Measured properties

LiScO2 (tetragonal, I41/amd, Z = 4, Rietveld refinement) | experimental | volume of the conventional unit cell 163.5 Å³
ZrSiO4 (I41/amd, Z = 4, diffraction) | experimental | volume of the conventional unit cell 260.7 Å³
KC3O3 (Fddd, 112 atoms per cell, 100 K, diffraction) | experimental | volume of the conventional unit cell 1586 Å³
MnB8H13C3O3 (Pnma, 112 atoms per cell, diffraction) | experimental | volume of the conventional unit cell 1225 Å³
SmAsTe (Pnma, Z = 4, 153 K) | experimental | volume of the conventional unit cell 310.7 Å³
Mo3Ga (cubic, Pm-3n, 8 atoms per cell) | experimental | volume of the conventional unit cell 120 Å³
Fe4Ni3P6O24 (P-1, Z = 1, 293 K, diffraction) | experimental | volume of the conventional unit cell 413 Å³
Sr2Bi (La2Sb type, I4/mmm, Z = 4, X-ray diffraction) | experimental | volume of the conventional unit cell 443.8 Å³
LuB2C2 (P4/mbm, 10 atoms per cell, diffraction) | experimental | volume of the conventional unit cell 97.61 Å³
Ge3H14C6N2O6 (P21212, Z = 2, 295 K, diffraction) | experimental | volume of the conventional unit cell 598 Å³
CuInSe2 (chalcopyrite, I-42d, Z = 4, 300 K) | experimental | volume of the conventional unit cell 384.9 Å³
Pu (ε (bcc), Im-3m, 2 atoms per cell, 803 K) | experimental | volume of the conventional unit cell 48.31 Å³
SrTl (CsCl type (B2), Pm-3m, 2 atoms per cell, X-ray diffraction) | experimental | volume of the conventional unit cell 65.55 Å³
TlCl (CsCl type, Pm-3m, Z = 1, 298 K) | experimental | volume of the conventional unit cell 56.36 Å³
Ni3Se4 (trüstedite, Fd-3m, 56 atoms per cell) | experimental | volume of the conventional unit cell 982.1 Å³
ZnS (sphalerite, F-43m, 8 atoms per cell, 298 K) | experimental | volume of the conventional unit cell 158.3 Å³